formula  space group  system  measured  theory  remark  result
amorphous Zr55Al27Ni18 (at.%)  -  -  -  DFT-r2SCAN  a learned potential made the glass; not converged  thermopower at 300 K 1.4 μV/K
Cd3Se2S  No. 9  -  -  r2SCAN with spin–orbit coupling  -  undoped Seebeck coefficient with scattering by density of states (600 K) -938 μV/K; undoped Seebeck coefficient with scattering by density of states (900 K) -617 μV/K
Chevrel-phase ThMo6S8  -  -  -  r2SCAN shifted to the HSE06 gap  -  refractive index at 589 nm (across c) 4.89; refractive index at 589 nm (along c) 4.35
LaNiO2  No. 123  at 15 GPa  -  OFR2  -  volume 12 Å³ per atom
Ga2AlP2As  I-4m2  -  -  r2SCAN+D3(BJ)  -  volume 21 Å³ per atom
SbAl3N4  No. 8  -  -  PET-OMat-S (machine-learned potential)  -  volume 15 Å³ per atom
Zr0.25Hf0.75O2  No. 14  statistically disordered mixed crystal  -  DFT-r2SCAN  -  mixing energy 0.4 meV/atom; interaction parameter 0.007 eV per shared site; density 9.00 g/cm³; volume above Vegard's law 0.0 %
V2AlC  No. 160  -  V2AlC (P63/mmc): bulk modulus 201 GPa (powder, synchrotron X-ray diffraction in diamond-anvil cell)  DFT-r2SCAN  -  bulk modulus 186 GPa
KBa2O6At  No. 148  -  -  DFT-HSE06  -  theoretical band gap 3.2 eV
LaCu0.625Ga0.375O3  No. 167  statistically disordered mixed crystal  -  DFT-r2SCAN  -  mixing energy 15.4 meV/atom; interaction parameter 0.328 eV per shared site; net spin moment 0.00 μB/atom; density 7.20 g/cm³; volume above Vegard's law 0.5 %
YSc5In6  Immm  -  -  DFT-r2SCAN  -  nearest neighbours (Sc–In) 3.10 Å; nearest neighbours (Y–In) 3.20 Å
Cmc2_1 BaMgF4 (010) with a Fm-3m MgO (100) overlayer  -  -  -  r2SCAN+rVV10 with HSE06 band edges  -  valence offset (film less substrate) 4.17 eV; conduction offset (film less substrate) 1.40 eV
Y3O4Br  No. 63  at 600 K  -  DFT-r2SCAN  -  lattice thermal conductivity within one 100 nm grain (a) 3.4 W/(m K); lattice thermal conductivity within one 100 nm grain (b) 1.7 W/(m K); lattice thermal conductivity within one 100 nm grain (c) 2.8 W/(m K)
I-4 Cu2ZnSnS4 (001) with a P-3m1 Cs2PtC2 (10-10) overlayer, coincidence cell 3  -  -  -  r2SCAN+rVV10 with HSE06 band edges  -  valence offset (film less substrate) 0.839 eV; conduction offset (film less substrate) 1.02 eV
In7SbSi8O28  No. 5  -  -  r2SCANh  -  magnetic moment 0.0 μB per atom
Y4PtIn3  No. 123  Pd_{Pt}, 1 in 4  -  PET-MAD-S 1.6 (machine-learned potential)  -  substitution energy 0.8 eV